Computed values

| Formula | Space group | System | lab value | Theory | Volume [Å³ per atom] |
|---|---|---|---|---|---|
| tetragonal perovskite SrRuO$_{3}$ | I4/mcm | uniaxial strain ε = +1% along [001] | unstrained SrRuO3 (Pnma): volume = 12.08 Å³/atom (diffraction) | mBEEF | 12.3 |
| Tl$_{2}$Ba$_{3}$I$_{8}$ | C2/m | - | - | r²SCAN+rVV10 | 50.7 |